HSE predicts that C5Mo2Si3 [No. 160] has a computed band gap of 0.0 eV.
r²SCAN gives Ta2V4W5 [P-1] a computed band gap of 0.0 eV.
r²SCAN gives a (010) film of SrMg5In6 (about 7 Å thick ({110} on the underlying tetragonal axes), with Al for the outermost In) a computed band gap of 0.0 eV.
r²SCAN gives Ti3PtN [R-3c] a computed band gap of 0.0 eV.
vdW-DF2 predicts that CLaSi2V2 [No. 123] has a computed band gap of 0.0 eV.
r2SCAN+D3(BJ) predicts that WTa2S4Se2 [P-6m2] (-4.5% biaxial strain in the (0001) plane) has a computed band gap of 0.0 eV.
HSE predicts that defect chalcopyrite cadmium gallium selenide has a computed band gap of 2.4 eV. In experiments on it, the band gap is 2.43 eV (defect chalcopyrite, 298 K).
SOGGA gives α-lithium boron nitride (at 15 GPa) a computed band gap of 3.5 eV.
GGA-PBEsol gives the (11-20) surface of Nb3MoAl2C2 [P3m1] (4.6 Å film) a computed band gap of 0.0 eV.
HSEsol gives GaTaO4 [I41md] a computed band gap of 4.0 eV. Measurements on GaTaO4 (P2/c) find a band gap of 4.61 eV (powder, diffuse reflectance).
HSE predicts that AsCdGaS [No. 160] has a computed band gap of 1.5 eV.
HSE gives the As2MgO6(11-20) surface [No. 162] (9.6 Å film) a computed band gap of 4.1 eV.
r2SCAN+rVV10 gives SrHgPaCl6 [P-31c] a computed band gap of 1.2 eV.
GW (G₀W₀@r2SCAN) gives KNbI5Cl [P1] a computed band gap of 1.6 eV.
HSE gives rutile GeO2 [P42/mnm] a computed band gap of 3.7 eV. In experiments on it, the band gap is 4.68 eV (rutile, 10 K, optical absorption).
G0W0 with spin-orbit coupling predicts that Al3InSb4 [No. 215] has a computed band gap of 1.5 eV.
HSE predicts that Cd2MgO6W [No. 146] (at 7.5 GPa) has a computed band gap of 4.1 eV.
HSE gives N6Na3NbTa2 [No. 12] a computed band gap of 2.1 eV.
r2SCAN+rVV10 gives BiCa3P [No. 221] a computed band gap of 0.6 eV.
LDA (VWN) gives HfSSe [P3m1] a computed band gap of 0.0 eV.
HSE predicts that NbO-type tungsten mononitride (-2% biaxial strain in the (001) plane) has a computed band gap of 0.0 eV.
r2SCAN+rVV10 predicts that NbTcSe4 [Cm] has a computed band gap of 0.0 eV.
DFT-LDA predicts that TaWSe3Te [P3m1] (+1.5% shear strain between [0001] and [1-100]) has a computed band gap of 0.0 eV.
HSE gives Si5Se6 [C2/m] a computed band gap of 0.0 eV.
HSE gives C10H14ClN3O2 [Cc] a computed band gap of 3.5 eV.
HSE predicts that C10H18N2NiO8 [No. 14] has a computed band gap of 4.4 eV.
HSE predicts that SSe3U2 [No. 12] has a computed band gap of 1.8 eV.
r²SCAN predicts that Au7Cu3 [No. 12] has a computed band gap of 0.0 eV.
HSE gives wolframite-type gallium niobate a computed band gap of 4.7 eV.
HISS gives Sn2CP4 [Aea2] a computed band gap of 0.8 eV.
GW (G₀W₀@r2SCAN) gives barium manganese arsenide [No. 139] a computed band gap of 0.7 eV. Measurements on it find a band gap of 0.86 eV (single crystal, infrared transmission).
GGA-PBEsol gives MoSe2Te6W3 [No. 156] (-1.2% uniaxial strain along [1-100]) a computed band gap of 0.4 eV.